Computed values

Crystal	Space group	Case	Functional	Remark	Result	experimental value
zinc-blende ZnSe	F-43m	+1% uniaxial strain along [110]	DFT-HSE06	-	calculated smallest direct gap 2.391 eV	unstrained ZnSe (zincblende, F-43m): band gap 2.67 eV
AsNS₂F₆	C2/m, #12	at 8 GPa	N12-SX	-	calculated smallest direct gap 2.689 eV	-
PS2	P42nm	-	HSE06+D3(BJ)	-	calculated smallest direct gap 1.075 eV	-
ordered Hf₀.₇₅Ti₀.₂₅S₂	R3̄m, #166	2D sheet, 2 layers	r2SCAN+SOC	-	calculated smallest direct gap 0.874 eV	-
Zn5S2SeTe2	R3m	-	DFT-PBEsol	-	calculated smallest direct gap 0.329 eV	-
Ca2TiGeO6	I4/m	-	DFT-HSE06	-	calculated smallest direct gap 4.666 eV; median energy of the optical transitions 9.965 eV	-
InS	Pnnm	+1% biaxial strain in the (100) plane	DFT-HSE06	-	calculated smallest direct gap 2.468 eV	unstrained InS (orthorhombic, Pnnm): smallest direct gap 2.58 eV (single crystal, 10 K, optical absorption)
ScGaN2	Cm	+2% uniaxial strain along [010], other dimensions held	LAK	-	calculated smallest direct gap 2.498 eV	-
Na₂SnH₆	Fm3̄m, #225	-	AM05	-	calculated smallest direct gap 0.718 eV	-
Al3B2P3As2	R3m	-1.5% biaxial strain in the (0001) plane	DFT-HSE06	-	calculated smallest direct gap 1.411 eV; energy relative to the unstrained cell 5.385 meV/atom; mean in-plane stress, positive in tension -3.325 GPa	-
ordered Mg₀.₅Cd₀.₅O	Pmmn, #59	-	DSH	-	calculated smallest direct gap 3.830 eV	-
monoclinic ScOF	P21/c	-	DFT-r2SCAN	-	calculated smallest direct gap 5.176 eV	-
K₂YInO₄	P2/m, #10	-	DFT-PBEsol	-	calculated smallest direct gap 2.651 eV	-
SrZnB₂O₅	C2, #5	-	GW (G₀W₀@r2SCAN)	-	calculated smallest direct gap 6.886 eV	-
NaNCO	R3m, #160	+2.4% biaxial strain in the (0001) plane, other dimensions held	TASK	-	calculated smallest direct gap 7.526 eV	-
layered perovskite Sr₂TiO₄	-	-	SCAN	-	calculated smallest direct gap 2.625 eV	-
LiInF₄	Cmmm, #65	on the lattice of LiGaF4	HSE12	-	calculated smallest direct gap 8.080 eV	-
ordered Mg₁.₅Cd₀.₅SnS₃	P4mm, #99	-	TASK	-	calculated smallest direct gap 1.731 eV	-
alpha-WCl₆	-	at 8 GPa	GLLB-SC	-	calculated smallest direct gap 2.201 eV	-
K₃LuTa₂O₈	P3̄m1, #164	on the lattice of K3LuV2O8	DFT-HSE06	-	calculated smallest direct gap 6.090 eV	-
SrBiBS₄	C2/m, #12	+2.4% biaxial strain in the (100) plane	MS1	-	calculated smallest direct gap 2.307 eV	-
InAl₆P₆As	R3m, #160	-	revPBE0	-	calculated smallest direct gap 3.582 eV; shear modulus (Hill average) 47.37 GPa; Young's modulus (Hill average) 119.5 GPa; elastic constant C11 154.8 GPa; elastic constant C12 51.93 GPa; elastic constant C13 42.74 GPa	-
C₈H₄N₂S₂	P2₁/c, #14	-	GW (G₀W₀@r2SCAN)	-	calculated smallest direct gap 5.090 eV	-
ordered RbSe₀.₇₅S₀.₂₅	P3m1, #156	-	DFT-r2SCAN	-	calculated smallest direct gap 1.491 eV	-
rock salt CaTe	-	+1.5% biaxial strain in the (110) plane	PBE0	-	calculated smallest direct gap 4.172 eV	-
Na₂CdOTe	P4/mmm, #123	-	GW (G₀W₀@r2SCAN)	doubtful	calculated smallest direct gap 0.795 eV; median energy of the optical transitions 4.979 eV	-
Cs₂PbTe₂	Ibam, #72	+1.2% biaxial strain in the (001) plane	GW (G₀W₀@r2SCAN)	-	calculated smallest direct gap 2.612 eV	-
ordered In₀.₃₇₅Ga₀.₆₂₅Se₀.₆₂₅S₀.₃₇₅	P3m1, #156	+0.75% biaxial strain in the (0001) plane	r2SCAN+D3(BJ)	-	calculated smallest direct gap 1.110 eV	-
6H-SiC	-	+1.6% biaxial strain in the (0001) plane	GW (G₀W₀@HSE06)	-	calculated smallest direct gap 4.410 eV	unstrained SiC (cubic, F-43m): smallest direct gap 6.0 eV (300 K)
C₆Br₄O₆Ru₂	C2/m, #12	-	PBE0	-	calculated smallest direct gap 4.330 eV	-
AgCdCO₃H	P6̄m2, #187	-	r2SCAN+D3(BJ)	-	calculated smallest direct gap 2.792 eV	-
K₃H₂F	Immm, #71	-	DFT-HSE06	-	calculated smallest direct gap 5.168 eV; hole mass (harmonic mean over directions) 1.762 m_e; shear modulus (Hill average) 13.08 GPa; Young's modulus (Hill average) 31.82 GPa; Poisson's ratio (Hill average) 0.216; longitudinal speed of sound in a polycrystal 4.493 km/s	-